Ba₂Sr(AsO₄)₂ (R3̄m, no. 166), holes in the valence band; r2SCAN + spin-orbit coupling; Seebeck coefficient α for a doping density of 1e+18/cm³ at 600 K: 793 μV K⁻¹; Seebeck coefficient α for a doping density of 1e+19/cm³ at 600 K: 595 μV K⁻¹; Seebeck coefficient α for a doping density of 1e+20/cm³ at 600 K: 397 μV K⁻¹; Seebeck coefficient α for a doping density of 1e+21/cm³ at 600 K: 204 μV K⁻¹
MnTaNbO₆ (P4₂nm, no. 102); r2SCAN+U; theoretical density: 6.63 g cm⁻³
langbeinite-type K₂Be₃Mn₂F₁₂; r2SCAN+U; Curie–Weiss temperature: -1.2 K
SrAgTeF (P4/nmm, no. 129); r2SCAN+rVV10; shear modulus: 25 GPa; elastic modulus (E): 64 GPa
Si₄₄N₂₃H₃₃ glass (at.%, 2.417 g/cm3); r2SCAN+rVV10 (remark: a learned potential made the glass); elastic modulus (E): 121.412 GPa; average bond length: 1.953 Å; formation energy relative to the pure elements: -0.310 eV per atom; p: 5.145 GPa
BiGaS3 (P21/m); r2SCAN+rVV10; atomic volume: 25.6 Å³ per atom
TaPdPtNi (P4/nmm, no. 129), (1+1) SL; BEEF-vdW; 589 nm reflectivity: 58.05 %; real part of the complex refractive index at 589 nm: 4.936; extinction coefficient at 589 nm: 3.439; real part of the complex refractive index at 193 nm: 1.255; extinction coefficient at 193 nm: 2.269
(NH₄)₂Cd₃(SO₄)₃(OH)₂·2H₂O (Cmc2₁, no. 36); r2SCAN+rVV10; zz component of the N electric-field-gradient tensor in its principal axis system: 0.50 ×10²¹ V/m²; N quadrupolar asymmetry parameter ηQ: 0.74; magnitude of the N quadrupole coupling constant: 0.245 MHz; maximum nitrogen nuclear quadrupole resonance (NQR) frequency: 0.229 MHz
ordered In₀.₄Al₀.₆As₀.₆P₀.₄ (R3m, no. 160), -1% biaxial strain parallel to (0001); RS-DDH; calculated direct band gap: 2.111 eV
Na₄B₂O₅ (C2/c, no. 15); DFT (r2SCAN); atomic volume: 11.2 Å³ per atom [expt.: volume = 11.42 Å³/atom (diffraction)]
ordered ThNI₀.₇₅Br₀.₂₅ (I4mm, no. 107); EV93; ⟨ε∞⟩: 5.335; directionally averaged long-wavelength refractive index: 2.310; optical birefringence (extraordinary minus ordinary): -0.363
BeSiP₂ (I4̄2d, no. 122); DFT (r2SCAN); band center of the strongest IR absorption: 581 cm-1; highest infrared intensity among the vibrational modes: 614 km/mol; total IR intensity: 1283 km/mol; highest polar longitudinal optical phonon frequency: 617 cm-1
TaNbCr3Co (P2/m), 1 + 1 superlattice; DFT (LDA) (remark: doubtful: it includes the strain energy of another functional's geometry); enthalpy of formation: -0.10 eV per atom
Th₂OsZn (P2₁/m, no. 11); DFT (r2SCAN); density of states at the Fermi level with spin-orbit coupling: 0.69 per eV per atom
GdAg2In (Fm-3m); DFT (r2SCAN); net magnetization: 0.00 Bohr magnetons per atom
CaAg₂SnSe₄ (Imma, no. 74); DFT (r2SCAN); D(EF): 0.41 per eV per atom
Hf₃Ti₂Zn₃ (Immm, no. 71); DFT (r2SCAN); zz component of the Ti electric-field-gradient tensor in its principal axis system: 1.44 ×10²¹ V/m²; Ti quadrupolar asymmetry parameter ηQ: 0.57; magnitude of the Ti quadrupole coupling constant: 8.62 MHz; maximum titanium nuclear quadrupole resonance (NQR) frequency: 1.78 MHz
ordered Ge₀.₁Si₀.₉C (P3m1, no. 156); hybrid DFT (HSE06); calculated energy gap: 2.23 eV
Ba₂BiFeS₅ (Pnma, no. 62); PBE+U; local spin moment on Fe: 3.51 Bohr magnetons [expt.: ordered moment = 3.78 μB (orthorhombic Pnma, for Fe, neutron powder diffraction)]
PtAlO2 (P63/mmc); DFT (r2SCAN); interband ε2 at 0.5 eV: 14; interband ε2 at 0.75 eV: 9.7; interband ε2 at 1 eV: 6.8; interband ε2 at 1.25 eV: 4.9; interband ε2 at 1.5 eV: 4.0; interband ε2 at 2 eV: 3.2
C₁₃H₁₀N₄S (C2/c, no. 15); r2SCAN+rVV10; zz component of the S electric-field-gradient tensor in its principal axis system: 22.9 ×10²¹ V/m²; S quadrupolar asymmetry parameter ηQ: 0.39; magnitude of the S quadrupole coupling constant: 38.4 MHz; maximum sulfur nuclear quadrupole resonance (NQR) frequency: 19.7 MHz
ordered AgBSe₁.₅S₀.₅ (C2, no. 5); DFT (r2SCAN); F_vib including zero-point energy at 50 K: 45 meV per atom; F_vib including zero-point energy at 100 K: 41 meV per atom; F_vib including zero-point energy at 200 K: 22 meV per atom; F_vib including zero-point energy at 298 K: -5 meV per atom; F_vib including zero-point energy at 600 K: -130 meV per atom; F_vib including zero-point energy at 1000 K: -352 meV per atom
Pd₄Zn (R3̄m, no. 166); DFT (r2SCAN); (ρλ)_max (worst transport axis): 17.0 ×10⁻¹⁶ Ω m²
Ni₂Cu(001) surface (I4₁/amd, no. 141), 15.7 Å thick; hybrid DFT (HSE06) (remark: doubtful); spin polarization P close to the Fermi level: 7.47 %
Y₂Au₃GaAl₄ (P4̄m2, no. 115); DFT (r2SCAN); shear modulus: 38.8 GPa; elastic modulus (E): 104 GPa; Poisson's ratio (μ): 0.34; theoretical density: 8.15 g cm⁻³; B: 107 GPa; universal anisotropy index (5G_V/GR + KV/KR − 6): 0.26
InSbSe₃ (Cmc2₁, no. 36); HSE06 + spin-orbit coupling; intrinsic Scc(900 K): -57 μV K⁻¹
Nb₂CuC (R3̄m, no. 166); SevenNet-0 (machine-learned potential); lowest zone-centre optic mode frequency (negative when imaginary): 109.2 cm-1
Ta₂W₂Mo (I4mm, no. 107), uniaxial strain ε = +2% along [100]; SevenNet-l3i5 (machine-learned potential); lowest zone-centre optic mode frequency (negative when imaginary): 82.23 cm-1
CaRh₂GaSi (I4mm, no. 107); DFT (r2SCAN); atomic volume: 17.4 Å³ per atom
SrIn₂As₂O₇ (R32, no. 155); r2SCAN + spin-orbit coupling; spin splitting ΔEVB: 0.00 meV; conduction-electron spin splitting: 0.00 meV
CaMgS₂ (Cmcm, no. 63); HSE06+BSE; binding energy E_bind of the lowest momentum-direct exciton: 0.446 eV; index of refraction n at a wavelength of 589 nm accounting for electron-hole attraction: 2.316
BiB₂O₄F (P3₂, no. 145), N at the O position, at (0.15, 0.35, 0.6), Wyckoff 3a; DD-RSH-CAM; (+/0) thermodynamic transition level above the valence band edge: 1.49 eV; donor ionization energy (+/0): 5.91 eV; acceptor ionization energy (0/-): 3.13 eV; (0/-) thermodynamic transition level below the conduction band edge: 4.27 eV